Calculated properties

Q: What does r²SCAN give for the (010) surface of CuCdVO4 in Cmcm (ending in 2 O over Cu, from the bulk band edges)?
A: The E_vac − E_VBM is 5.61 eV.

Task: estimate the r²SCAN result for Ti5Pt3O in P6_3/mcm, No. 193.
Answer: plasma frequency 2.69 eV, rms band velocity at the Fermi level 2.18 ×10⁵ m/s, ρ0 × λ 16.4 ×10⁻¹⁶ Ω m², lowest plasma frequency ωp 2.13 eV, max. plasma freq. 3.55 eV and resistivity–mean free path product along the best axis 10.1 ×10⁻¹⁶ Ω m²

Q: What does HSE give for a (10-10)-cut slab of Nb2RuAl3 (≈13-Å-thick layer, indices in the ordered crystal's lattice basis)?
A: The DOS near EF (about ±0.2 eV) is 0.495 states/eV per atom.

Task: estimate the r2SCAN+U result for Mn5(HAsO4)2(AsO4)2·4H2O in C2/c.
Answer: maximum local magnetic moment 4.26 Bohr magnetons, magnetization 0.14 T and magnetic energy difference ΔE = E_other − EFM (lowest-energy other order) -5 meV per magnetic atom

Task: estimate the r2SCAN+rVV10 shifted to the HSE06 gap result for AgBr4Cl in P-1, No. 2.
Answer: RI at 589 nm (vibration direction 29° from b) 1.86, refractive index at 589 nm for light polarized at 47° to a 2.75 and 589 nm refractive index for polarization 32° off the c-axis 3.03

Q: What does r2SCAN+D3(BJ) give for germanium telluride in Cmcm, No. 63?
A: The atomic volume is 30.9 A^3/atom.
Measurements on GeTe (Fm-3m) find a volume of 27.16 Å³/atom (diffraction).

Task: estimate the r2SCAN+U result for Ag2FeAlO4 in P-3m1, No. 164.
Answer: G-modulus 49.8 GPa, elastic modulus 135 GPa, Poisson coefficient 0.36, ρ 6.42 g/cm^3, bulk modulus under hydrostatic loading 156 GPa and A^U 7.4

Task: estimate the r²SCAN result for Mo2CrB2 in P4/mbm, No. 127.
Answer: principal EFG component Vzz at the Mo site -0.88 ×10²¹ V/m², quadrupole asymmetry parameter for molybdenum 0.63, Mo quadrupolar coupling constant CQ (absolute value) 0.471 MHz, max. NQR freq. (Mo) 0.132 MHz, principal EFG component Vzz at the Cr site 3.64 ×10²¹ V/m² and quadrupole asymmetry parameter for chromium 0.06